First-principles data

AlN in R3m / PET-MAD-S 1.6 (machine-learned potential) / average volume per atom 10.4 Å3/atom; vs experimental value: AlN (P63mc): volume = 10.43 Å³/atom (diffraction)
amorphous Hf67Al22Ti11 oxide / r2SCAN+rVV10 (remark: a learned potential made the glass) / Cahill–Pohl κ_min at 300 K 1.0 W/mK / high-temperature minimum thermal conductivity (Cahill model) 1.1 W/mK / speed of sound (longitudinal) 5.18 km/s / transverse sound velocity 2.70 km/s
AuSn on AlGaN2(000-1) / r2SCAN with HSE06 band edges (remark: this method failed its lab check) / barrier height Φ_Bn 2.13 eV / barrier height Φ_Bp 2.06 eV
Mn(NH2SO3)2·4H2O in P21/c / r2SCAN+U+rVV10 / avg. Bader vol. (N) 14.7 Å3 / avg. Bader vol. (H) 2.1 Å3 / avg. Bader vol. (Mn) 10.0 Å3 / avg. Bader vol. (S) 3.9 Å3 / avg. Bader vol. (O) 16.6 Å3
hafnium zirconium nitride (Hf2ZrN4) in Cmcm, No. 63 / Boltzmann equation in r2SCAN / fraction of the phonon thermal conductivity carried by interband tunneling at 300 K (r2SCAN BTE) 3.78 % / ratio of maximum to minimum directional lattice thermal conductivity at 300 K from the Boltzmann transport equation with the r2SCAN functional 2.36 / lattice contribution to the thermal conductivity along the least conducting axis at 300 K, calculated by solving the BTE with the r²SCAN functional 8.42 W/mK / mean relative phonon linewidth at 300 K (BTE, r2SCAN) 1.67 % / lattice thermal conductivity (κ_xx + κ_yy + κ_zz)/3 at 300 K in r2SCAN 12.7 W/mK
LaScH2I4 in C2/m / HSE06+D3(BJ) / calculated E_g 3.01 eV
yttrium copper manganese telluride (YCuMnTe3) in Cmcm, No. 63 / r2SCAN+rVV10 / average phonon frequency of the Y atoms 127 1/cm / average phonon frequency of the Cu atoms 127 1/cm / average phonon frequency of the Mn atoms 134 1/cm / average phonon frequency of the Te atoms 101 1/cm
SrCaY2Te4 in P2/m / r2SCAN+rVV10 / CIELAB lightness L* 42 / a* value 2 / color parameter b* -15 / C*_ab 15
bismuth gallium chromium oxide (BiGaCrO6) in P42nm, No. 102 / r2SCAN with spin–orbit coupling / m_orb(Cr) for M ∥ c -0.023 Bohr magnetons / chromium orbital moment m_orb for S ∥ a -0.035 Bohr magnetons
HfSiGe2O8 in P2/m, No. 10 / PET-OMat-S (machine-learned potential) (remark: without LO-TO splitting) / maximum zone-center phonon frequency (no LO-TO splitting) 820 1/cm
Y-Ni-Rh-Ga compound YNiRh4Ga2 in P4/mmm, No. 123 / r2SCAN meta-GGA / Bader partial charge averaged over Y sites 1.61 e / Bader partial charge averaged over Ni sites 0.27 e / Bader partial charge averaged over Rh sites -0.66 e / Bader partial charge averaged over Ga sites 0.38 e
C5H8N2O5 in P-1 / r2SCAN+rVV10 shifted to the HSE06 gap / absorption threshold for vertical transitions at α = 1 μm⁻¹ 5.97 eV / calculated absorption edge offset above E_g 0.03 eV / absorption threshold for vertical transitions at α = 10 μm⁻¹ 7.27 eV / coefficient of direct absorption for 589 nm light 0.00 per μm / limiting efficiency of a 0.5-micrometre-thick solar cell based on the direct absorption spectrum 0.0 %
delafossite CuTaN2 in R-3m, No. 166 / r2SCAN with spin–orbit coupling (remark: The undoped crystal's own electrons and holes change the coefficient by 10 μV/K or more up to 10¹⁸ per cm³ at 600 K and up to 10¹⁹ at 900 K, and the second set's often at heavier doping and lower temperature too. Those values hang on the gap, and on giving electrons and holes the same relaxation time. r2SCAN usually makes a gap too narrow. HSE06 gives these bands a gap of 1.45 eV) / Seebeck coefficient S of the undoped material at 600 K -63 μV/K / Seebeck coefficient S of the undoped material at 900 K -97 μV/K
Pnma Ni2Si(001) on Pnma PbBr2(100) / r2SCAN+rVV10 with HSE06 band edges (remark: this method failed a lab check: a barrier's change between two metals on one substrate) / barrier height Φ_Bn 1.58 eV / barrier height Φ_Bp 1.93 eV
C24H32CoN10O10 in P-1 / r2SCAN+rVV10 / energy separation to the next valence band of the same spin 0.06 eV / depth of the opposite-spin valence-band top below the VBM 0.29 eV
titanium oxide (TiO2) in Pna21, No. 33, -1% axial strain in the [010] direction / DFT (PBEsol) / maximum first-shell bond length around oxygen 1.804 angstrom / avg. transverse strain ε_T 0.437 %
Fr2PdH6 in Fm-3m, at 3 GPa / r2SCAN meta-GGA / average volume per atom 18.3 Å3/atom
NiFe2B2N2Se2S in Pc, No. 7 / r2SCAN meta-GGA (remark: the magnetic order is undecided) / maximum local moment m_max 2.90 Bohr magnetons / μ_0M 0.00 T / Fermi-level spin polarization magnitude 0.00 % / energy gain of the FM state over the most stable alternative spin configuration -113 meV per magnetic atom
Y-Ti-Ru compound YTi2Ru3 in P4/mmm, No. 123 / r2SCAN meta-GGA / average volume per atom 16.0 Å3/atom
Sr2AgAu3 in Cm / r2SCAN meta-GGA / bulk modulus B 57 GPa
NiPdPtIn in F-43m / r2SCAN meta-GGA / CIELAB lightness L* 78 / a* value -4 / color parameter b* 0.00 / C*_ab 4
Ba4Fe2WMoO12 in C2, No. 5 / r2SCAN+U / ΔE_hull 0.0 meV per atom / mass density 6.94 g/cm³
NaAg2CeCl6 in P21/c / r2SCAN+U / principal EFG component V_zz at the Na site 0.53 ×10²¹ V/m² / (V_xx − V_yy)/V_zz at the Na site 0.60 / magnitude of the Na quadrupole coupling constant 1.33 MHz / highest-frequency Na NQR line 0.704 MHz / principal EFG component V_zz at the Ag site -6.96 ×10²¹ V/m² / (V_xx − V_yy)/V_zz at the Ag site 0.64
CaSn2Te3 in Immm / r2SCAN+rVV10 / rms displacement of Te along the a axis at 298 K 0.107 angstrom / Te rms displacement from equilibrium along b, ⟨u_b²⟩^(1/2), at 298 K 0.109 angstrom / rms displacement of Te along c at 298 K 0.105 angstrom
Ca-Y-Mg compound Ca2YMg2 in Cmmm, No. 65 / r2SCAN meta-GGA / maximum ρλ over the transport axes 19.9 ×10⁻¹⁶ Ω m² / transport spin polarization -12 %
Hf-Fe-Co-Ga compound HfFe3Co8Ga4 in R-3m, No. 166 / r2SCAN with spin–orbit coupling / hafnium orbital moment m_orb for S ∥ a -0.006 Bohr magnetons
CsFeP2O7 in P21/c, No. 14 / r2SCAN+U / electron band mass 32.00 m0
Mg-Rh-Sn compound Mg6Rh5Sn in Immm, No. 71 / r2SCAN meta-GGA / Bader partial charge averaged over Mg sites 1.58 e / Bader partial charge averaged over Rh sites -1.76 e / Bader partial charge averaged over Sn sites -0.69 e
Sc3MoO6 in R-3 / r2SCAN+U / elastic constant C11 288 GPa / elastic constant C12 120 GPa / elastic constant C13 147 GPa / elastic constant C33 261 GPa / elastic constant C44 76.1 GPa / elastic constant C14 -3.9 GPa
La3Se2S in I4/mmm, No. 139 / r2SCAN+rVV10 / CIELAB lightness L* 58 / a* value 16 / color parameter b* 10 / C*_ab 19
ordered In0.75Al0.25As in P-43m, No. 215 / GW (G0W0 from r2SCAN) / calculated E_g (direct) 1.10 eV / quasiparticle weight at the valence band maximum 0.76 / spectral weight of the quasiparticle peak at the CBM 0.78 / calculated band gap including spin-orbit coupling 1.00 eV / calculated min. direct gap (incl. SOC) 1.00 eV
MgHg3S2TeSe in Pm, No. 6 / HSE06 hybrid DFT / calculated lowest direct band-gap energy E_dir 0.436 eV